Simulation summary

Within r2SCAN+rVV10, Rb$_3$Y$_2$AcSe$_6$ (space group C2/m, no. 12) is found to have a field gradient Vzz (Y) of 1.18 ×10²¹ V/m², a field gradient's asymmetry (Y) of 0.07, a field gradient Vzz (Ac) of 14.4 ×10²¹ V/m² and a field gradient's asymmetry (Ac) of 0.03. Bi$_{12}$RuO$_{20}$ (space group I23, no. 197) was studied in r2SCAN, where its field gradient Vzz (Bi) equals -61.0 ×10²¹ V/m², its field gradient's asymmetry (Bi) equals 0.26, its quadrupole coupling size (Bi) equals 622 MHz, its highest NQR line (Bi) equals 103 MHz and its field gradient Vzz (Ru) equals 0.00 ×10²¹ V/m². Within r2SCAN+rVV10, Na$_3$LaNp$_2$Te$_6$ (space group C2/m, no. 12) is found to have a field gradient Vzz (La) of 1.59 ×10²¹ V/m², a field gradient's asymmetry (La) of 0.16, a quadrupole coupling size (La) of 7.94 MHz and a highest NQR line (La) of 1.70 MHz. C$_{20}$H$_{30}$Cl$_2$MnN$_8$O$_4$ (space group P$\bar{1}$, no. 2) was studied in r2SCAN+rVV10, where its field gradient Vzz (Mn) equals -5.51 ×10²¹ V/m², its field gradient's asymmetry (Mn) equals 0.45, its quadrupole coupling size (Mn) equals 44.0 MHz, its highest NQR line (Mn) equals 12.7 MHz, its field gradient Vzz (Cl) equals -3.90 ×10²¹ V/m² and its field gradient's asymmetry (Cl) equals 0.74. Within r2SCAN+U, LaMn$_3$Ti$_4$O$_{12}$ (space group Im$\bar{3}$, no. 204) is found to have a field gradient Vzz (La) of 0.00 ×10²¹ V/m², a field gradient Vzz (Mn) of 12.8 ×10²¹ V/m², a field gradient's asymmetry (Mn) of 0.12, a quadrupole coupling size (Mn) of 102 MHz, a highest NQR line (Mn) of 30.6 MHz and a field gradient Vzz (Ti) of -1.89 ×10²¹ V/m². ScHf3Al8 (space group R3m) was studied in r2SCAN, where its field gradient Vzz (Sc) equals -0.11 ×10²¹ V/m², its field gradient's asymmetry (Sc) equals 0.00, its quadrupole coupling size (Sc) equals 0.581 MHz and its highest NQR line (Sc) equals 0.125 MHz. Mg$_2$RhPd$_2$Zn$_5$ (space group P4/mbm, no. 127) was studied in r2SCAN, where its field gradient Vzz (Pd) equals -1.72 ×10²¹ V/m², its field gradient's asymmetry (Pd) equals 0.63, its quadrupole coupling size (Pd) equals 27.4 MHz and its highest NQR line (Pd) equals 7.72 MHz. Sm$_3$Si$_2$O$_6$Cl$_5$ (space group C2/m, no. 12) was studied in r2SCAN, where its field gradient Vzz (Si) equals 3.95 ×10²¹ V/m² and its field gradient's asymmetry (Si) equals 0.65. Within r2SCAN, LaRhPtIn (space group P$\bar{3}$m1, no. 164) is found to have a field gradient Vzz (La) of -7.87 ×10²¹ V/m², a field gradient's asymmetry (La) of 0.00, a quadrupole coupling size (La) of 39.2 MHz, a highest NQR line (La) of 8.40 MHz, a field gradient Vzz (Rh) of 2.11 ×10²¹ V/m² and a field gradient's asymmetry (Rh) of 0.00. Within r2SCAN+rVV10, RbTaTe$_3$ (space group P6$_3$/mmc, no. 194) is found to have a field gradient Vzz (Rb) of 0.97 ×10²¹ V/m², a field gradient's asymmetry (Rb) of 0.00, a quadrupole coupling size (Rb) of 3.12 MHz, a highest NQR line (Rb) of 1.56 MHz, a field gradient Vzz (Ta) of -14.7 ×10²¹ V/m² and a field gradient's asymmetry (Ta) of 0.00. La$_6$PdGa$_3$ (space group Pnnm, no. 58) was studied in r2SCAN, where its field gradient Vzz (Pd) equals 15.4 ×10²¹ V/m², its field gradient's asymmetry (Pd) equals 0.14, its quadrupole coupling size (Pd) equals 245 MHz and its highest NQR line (Pd) equals 73.3 MHz. HoRu2P2 (space group I4/mmm) was studied in r2SCAN, where its field gradient Vzz (Ru) equals 0.22 ×10²¹ V/m², its field gradient's asymmetry (Ru) equals 0.00, its quadrupole coupling size (Ru) equals 2.46 MHz, its highest NQR line (Ru) equals 0.738 MHz, its field gradient Vzz (P) equals 3.77 ×10²¹ V/m² and its field gradient's asymmetry (P) equals 0.00. CuCrZrSe$_4$ (space group Imma, no. 74) was studied in r2SCAN, where its field gradient Vzz (Cu) equals -1.99 ×10²¹ V/m², its field gradient's asymmetry (Cu) equals 0.81, its quadrupole coupling size (Cu) equals 10.6 MHz, its highest NQR line (Cu) equals 5.86 MHz, its field gradient Vzz (Cr) equals -1.10 ×10²¹ V/m² and its field gradient's asymmetry (Cr) equals 0.67. Within r2SCAN, PrPd2O4 (space group I41/a) is found to have a field gradient Vzz (O) of -9.27 ×10²¹ V/m², a field gradient's asymmetry (O) of 0.67, a quadrupole coupling size (O) of 5.74 MHz and a highest NQR line (O) of 1.60 MHz. Within r2SCAN, Sr$_2$Ag$_5$Sn$_3$ (space group Ibam, no. 72) is found to have a field gradient Vzz (Sr) of 2.46 ×10²¹ V/m², a field gradient's asymmetry (Sr) of 0.38, a quadrupole coupling size (Sr) of 18.1 MHz and a highest NQR line (Sr) of 2.99 MHz. SrSnO$_3$ (strontium stannate) (space group Cmcm, no. 63) was studied in r2SCAN, where its field gradient Vzz (Sr) equals 6.04 ×10²¹ V/m², its field gradient's asymmetry (Sr) equals 0.49, its quadrupole coupling size (Sr) equals 44.6 MHz, its highest NQR line (Sr) equals 7.28 MHz, its field gradient Vzz (Sn) equals 6.77 ×10²¹ V/m² and its field gradient's asymmetry (Sn) equals 0.42. As measured, SrSnO3 (Pnma) has a field gradient asymmetry of 0.73 (for Sr, by nuclear magnetic resonance) and a quadrupole coupling of 31.6 MHz (for Sr, for ⁸⁷Sr, by nuclear magnetic resonance). Within r2SCAN, Sr2Ni3CuGe2 (space group P3m1) is found to have a field gradient Vzz (Cu) of 7.04 ×10²¹ V/m², a field gradient's asymmetry (Cu) of 0.00, a quadrupole coupling size (Cu) of 37.5 MHz and a highest NQR line (Cu) of 18.7 MHz. TaVPt$_2$ (space group Cmmm, no. 65) was studied in r2SCAN, where its field gradient Vzz (V) equals 1.49 ×10²¹ V/m² and its field gradient's asymmetry (V) equals 0.55. Within r2SCAN, Sr$_3$Nb$_4$O$_{12}$ (space group Im$\bar{3}$, no. 204) is found to have a field gradient Vzz (Sr) of -2.72 ×10²¹ V/m², a field gradient's asymmetry (Sr) of 0.42, a quadrupole coupling size (Sr) of 20.1 MHz, a highest NQR line (Sr) of 3.30 MHz, a field gradient Vzz (Nb) of 3.89 ×10²¹ V/m² and a field gradient's asymmetry (Nb) of 0.00. Within r2SCAN, Ca2NiRhN2 (space group Pmmm) is found to have a field gradient Vzz (Ca) of 1.99 ×10²¹ V/m², a field gradient's asymmetry (Ca) of 0.59, a quadrupole coupling size (Ca) of 1.96 MHz, a highest NQR line (Ca) of 0.406 MHz, a field gradient Vzz (Ni) of -2.37 ×10²¹ V/m² and a field gradient's asymmetry (Ni) of 0.28. Within r2SCAN+rVV10, NaTl$_2$InCl$_6$ (space group P2$_1$/c, no. 14) is found to have a field gradient Vzz (In) of -0.40 ×10²¹ V/m², a field gradient's asymmetry (In) of 0.84, a quadrupole coupling size (In) of 7.42 MHz and a highest NQR line (In) of 1.16 MHz. CaSbO$_2$At (space group Cmcm, no. 63) was studied in r2SCAN, where its field gradient Vzz (At) equals 25.7 ×10²¹ V/m² and its field gradient's asymmetry (At) equals 0.32. CsLuCuSe$_3$ (space group P2$_1$/m, no. 11) was studied in r2SCAN+rVV10, where its field gradient Vzz (Cs) equals -7.53 ×10²¹ V/m², its field gradient's asymmetry (Cs) equals 0.74, its quadrupole coupling size (Cs) equals 0.624 MHz, its highest NQR line (Cs) equals 0.126 MHz, its field gradient Vzz (Lu) equals 4.42 ×10²¹ V/m² and its field gradient's asymmetry (Lu) equals 0.08. C$_{10}$H$_6$Br$_2$O (space group P2$_1$2$_1$2$_1$, no. 19) was studied in r2SCAN+rVV10, where its field gradient Vzz (O) equals 15.2 ×10²¹ V/m², its field gradient's asymmetry (O) equals 0.74, its quadrupole coupling size (O) equals 9.39 MHz and its highest NQR line (O) equals 2.59 MHz.